crystal; space group; system; observed; functional; calculated band gap [eV]
magnesium silicide; Fm-3m, no. 225; +1% biaxial strain in the (111) plane; unstrained Mg2Si (Fm-3m): band gap = 0.77 eV (extrapolated to 0 K); N12; 0.00
Y9Sb7O24; R3m, no. 160; -; -; r2SCANh; 3.86
CdGaSbS; R3m; -; -; DD-r2SCANH with spin-orbit coupling; 0.84
Sr2Al2Si2P5N; P1, no. 1; -; -; r²SCAN; 1.56
V3W3Cr2; -; thin film exposing the (010) face, about 8 Å thick ({110} on the underlying tetragonal axes); -; EV93; 0.00
Ga2AlSb2As; Imm2, no. 44; -; -; LDA; 0.38
AlSiNTe2; P3m1, no. 156; -; -; HSE; 1.08
TaTiNb2Zn12; I4/mmm, no. 139; -; -; r2SCAN+rVV10; 0.00
SrEuCd2Pb2; P3m1, no. 156; -; -; HSE; 0.00
Sb2S5; C2/c; -; -; r2SCAN0; 1.71
KAgPbF6; P312; -; -; HSE; 3.30
Li4Nb4WMo4B27; P31m, no. 157; -; -; HSE; 0.00
C6H24I2N4O2; P21/c, no. 14; -; -; HSE; 5.47
C19H15N3O; P-1, no. 2; -; -; HSE; 3.94
Ba3IrAu; P21/m; -; -; r²SCAN; 0.00
CrPd14Cu; P4/mmm, no. 123; -; -; r²SCAN; 0.00